Computed values

Cu2GeS3 (Imm2), electrons
functional: r²SCAN+SOC
remark: The undoped crystal's own electrons and holes change the coefficient by 10 μV/K or more up to 10¹⁹ per cm³ at 300 K, up to 10²⁰ at 600 K and up to 10²⁰ at 900 K, and the second set's often at heavier doping and lower temperature too. Those values hang on the overlap, and on giving electrons and holes the same relaxation time. r2SCAN can close a real gap. HSE06 gives these bands a gap of 0.65 eV
highest power factor over relaxation time (300 K): 8.2 ×10¹⁰ W/(m K² s)
highest power factor over relaxation time (600 K): 23 ×10¹⁰ W/(m K² s)
highest power factor over relaxation time (900 K): 34 ×10¹⁰ W/(m K² s)

clinopyroxene CaFeGe2O6
functional: r²SCAN+U
electrons per atom (filled shells, O 2p): 5.1
band centre from the valence band top (filled shells, O 2p): -4.68 eV

orthorhombic SrCuO2, -1% equibiaxial strain in (010)
functional: DFT-PBEsol
remark: without LO-TO splitting
top optical phonon: 579 cm-1
experimental value: unstrained SrCuO2 (Cmcm): highest zone-centre phonon 580 cm⁻¹ (single crystal, polarized far-infrared reflectivity fit)

Cs3Y2Br9 (R-3c)
functional: r²SCAN+rVV10
volume: 36 Å³/atom
experimental value: volume 37.16 Å³/atom (diffraction)